Computed values

1. CaNi3Al2 (P6/mmm), at 8 GPa: HSE06 cell volume per atom 14 Å³ per atom
2. Pb2AcPaSe6 (R3): r²SCAN+rVV10 cell volume per atom 33 Å³ per atom
3. FeNi3B4 (Pmm2): MACE-MPA-0 (machine-learned potential) cell volume per atom 8 Å³ per atom
4. Rb3Am(PO4)2 (P-3m1): r²SCAN cell volume per atom 17 Å³ per atom
5. Sr2AsN2 (C2/m): r²SCAN cell volume per atom 23 Å³ per atom
6. FeSb2O6 (P42/mnm): r²SCAN cell volume per atom 11 Å³ per atom
7. ordered Hg17CdO19 (C2): HSE06 cell volume per atom 18 Å³ per atom
8. Ru0.067Ge0.933Te (R3m), random substitutional alloy: r²SCAN+rVV10 cell volume per atom 26 Å³ per atom
9. gallium monophosphide: optB88-vdW cell volume per atom 21 Å³ per atom [experiment: volume = 20.24 Å³/atom (diffraction)]
10. ordered Ba0.75Sr0.25HN (Imm2): PBEsol cell volume per atom 17 Å³ per atom
11. tetragonal rutile tin(IV) oxide, +3.6% biaxial strain in the (110) plane: PBEsol cell volume per atom 13 Å³ per atom [experiment: unstrained SnO2 (P42/mnm): volume = 11.92 Å³/atom (diffraction)]
12. D024 HfPd3 (P63/mmc): r²SCAN+rVV10 cell volume per atom 16 Å³ per atom [experiment: volume = 15.57 Å³/atom (diffraction)]